Calculated properties

[r2SCAN] Fr2Na3Br5 in C2/m: non-SOC r2SCAN band gap = 4.45 eV
[r2SCAN] Sr2Ca2SbAsO in I4mm: non-SOC r2SCAN band gap = 1.31 eV
[r2SCAN] Na6HgF8 in Fm-3m: non-SOC r2SCAN band gap = 3.66 eV
[r2SCAN] K3TlCr2O8 in P-3m1: non-SOC r2SCAN band gap = 2.64 eV
[r2SCAN] Cs3TcN3 in C2/m: non-SOC r2SCAN band gap = 1.09 eV
[r2SCAN] C6H9ClN2O6P2 in P-1: non-SOC r2SCAN band gap = 2.57 eV
[r2SCAN] BaY2ZnO5 in Pnma: non-SOC r2SCAN band gap = 3.67 eV
[r2SCAN] ZnTe in R-3m: non-SOC r2SCAN band gap = 1.27 eV; vs lab value: ZnTe (sphalerite, F-43m): band gap = 2.2 eV
[r2SCAN] Bi2ScAlO6 in P2_1/c: non-SOC r2SCAN band gap = 3.11 eV
[r2SCAN] Rb2KAgO in P4/mmm: non-SOC r2SCAN band gap = 0.38 eV
[r2SCAN] SrZnAsF in P4/nmm: non-SOC r2SCAN band gap = 1.07 eV
[r2SCAN] C10H10N2O4 in P-1: non-SOC r2SCAN band gap = 3.16 eV
[r2SCAN] LiHgNpO5 in C2/c: non-SOC r2SCAN band gap = 1.20 eV
[r2SCAN] Ca2OsN4 in P2_1: non-SOC r2SCAN band gap = 1.93 eV
[r2SCAN] Ca3SiO4Cl2 in P2_1/c: non-SOC r2SCAN band gap = 5.12 eV
[r2SCAN] LaMoN3 in P2_1/m: non-SOC r2SCAN band gap = 1.65 eV
[r2SCAN] Fr2LiYI6 in Fm-3m: non-SOC r2SCAN band gap = 3.42 eV
[r2SCAN] Ba3Al2Te6 in C2/c: non-SOC r2SCAN band gap = 2.16 eV
[r2SCAN] RbK3H4 in I4/mmm: non-SOC r2SCAN band gap = 3.53 eV
[r2SCAN] CaLa2Se4 in Cmcm: non-SOC r2SCAN band gap = 1.60 eV
[r2SCAN] C9H6N2O3 in P2_1/c: non-SOC r2SCAN band gap = 2.05 eV
[r2SCAN] SrLa2O4 in Fd-3m: non-SOC r2SCAN band gap = 4.25 eV
[r2SCAN] CaAcAsH2 in Cmcm: non-SOC r2SCAN band gap = 0.73 eV
[r2SCAN] alpha-BeI2 in Ibam: non-SOC r2SCAN band gap = 4.25 eV
[r2SCAN] hollandite TiO2 in I4/m: non-SOC r2SCAN band gap = 3.04 eV; vs lab value: TiO2 (phase not stated): band gap = 3.2 eV
[r2SCAN] Ga(IO3)3 in P63: non-SOC r2SCAN band gap = 3.96 eV; vs lab value: band gap = 3.94 eV (powder, optical measurement)
[r2SCAN] LiBi3O4Br2 in Amm2: non-SOC r2SCAN band gap = 2.84 eV
[r2SCAN] Li3AuO2 in P42/mnm: non-SOC r2SCAN band gap = 3.05 eV
[r2SCAN] C6H19N4O7P in P21: non-SOC r2SCAN band gap = 5.64 eV